B2 LaMg: theory against experiment

Lattice constant a
- calculated, r2SCAN meta-GGA: 3.978 Å
- calculated, DFT-LDA: 3.86 Å
- calculated, HSE06 hybrid DFT: 3.98 Å
- calculated, DFT (PBE): 3.965 Å
- calculated, BLYP: 4.023 Å
- calculated, revPBE+D3: 3.883 Å
- calculated, HSE06+D3: 3.878 Å
- calculated, PBE0: 3.98 Å
- calculated, BEEF-vdW: 3.98 Å
- calculated, LAK: 4.04 Å
- calculated, B3LYP: 4.012 Å
- calculated, DFT (PBEsol): 3.908 Å
- calculated, r²SCAN+rVV10: 3.962 Å
- calculated, optB88-vdW: 3.946 Å
- expt.: 3.973 Å (CsCl type)
- expt.: 3.98 Å (B2)
- expt.: 3.963 Å (CsCl type)
- expt.: 3.97 Å (CsCl type)

Band gap
- calculated, DFT-LDA: 0.00 eV
- calculated, HSE12+SOC: 0.00 eV
- calculated, HSE06 hybrid DFT: 0.00 eV
- calculated, AM05: 0.00 eV
- calculated, MS2: 0.00 eV
- calculated, vdW-DF-cx: 0.00 eV
- calculated, GW (G0W0 from PBE): 0.00 eV
- calculated, DFT (PBEsol): 0.00 eV
- calculated, DFT (PBE): 0.00 eV
- calculated, BEEF-vdW: 0.00 eV
- calculated, r2SCAN meta-GGA: 0.00 eV
- calculated, PW91: 0.00 eV
- calculated, PBE+D3(BJ): 0.00 eV
- calculated, r²SCAN+SOC: 0.00 eV
- expt.: 0 eV (a metal, no gap)

Formation energy
- calculated, DFT (PBE): -0.117 eV/atom
- calculated, rev-vdW-DF2: -0.101 eV/atom
- calculated, r2SCAN meta-GGA: -0.125 eV/atom
- calculated, r²SCAN+rVV10: -0.115 eV/atom
- calculated, DFT (PBEsol): -0.093 eV/atom
- calculated, PBE0: -0.181 eV/atom
- calculated, HSE06+D3: -0.148 eV/atom
- calculated, optB88-vdW: -0.104 eV/atom
- calculated, PET-OMat (a learned potential that was trained on PBE), at its own relaxed structure and not DFT's: -0.113 eV/atom
- calculated, DFT-LDA: -0.079 eV/atom
- calculated, HSE06 hybrid DFT: -0.167 eV/atom
- calculated, AM05: -0.1 eV/atom
- calculated, revTPSS: -0.113 eV/atom
- calculated, BEEF-vdW: -0.116 eV/atom
- expt.: -24.3 kJ/mol, or -0.126 eV/atom (formation enthalpy, 298 K)
- expt.: -5.7 kcal/mol, or -0.124 eV/atom (formation enthalpy, 298 K)
- expt.: -4.3 kcal/mol, or -0.0932 eV/atom (formation enthalpy, 298 K)

Entropy at 300 K
- calculated, DFT (PBEsol): 82.54 J/(K mol MgLa)
- expt.: 22.35 cal/(mol K) (standard entropy, 298 K)

Volume
- calculated, WC: 29.95 Å³/atom
- calculated, DFT (PBEsol): 29.84 Å³/atom
- calculated, r²SCAN+D3: 30.75 Å³/atom
- calculated, PBE0: 31.51 Å³/atom
- calculated, SevenNet-l3i5 (machine-learned potential): 31.17 Å³/atom
- calculated, DFT (PBE): 31.17 Å³/atom
- calculated, PET-OMATPES (a learned potential that was trained on r²SCAN), at its own relaxed structure and not DFT's: 31.42 Å³/atom
- calculated, vdW-DF3-opt2: 30.31 Å³/atom
- calculated, r2SCAN meta-GGA: 31.5 Å³/atom
- calculated, HSE06 hybrid DFT: 31.55 Å³/atom
- calculated, optB86b-vdW: 30.38 Å³/atom
- calculated, HISS: 32.05 Å³/atom
- calculated, DFT-LDA: 28.76 Å³/atom
- calculated, r²SCANh: 31.6 Å³/atom
- expt.: 31.29 Å³/atom (diffraction)
- expt.: 31.05 Å³/atom (diffraction)